Chlorine's first electron affinity is 3.61 eV. The first electron affinity of argon is not positive, as its atom forms no stable anion. What is the first electron affinity of potassium? It is 0.50 eV. For calcium, the first electron affinity is 0.025 eV.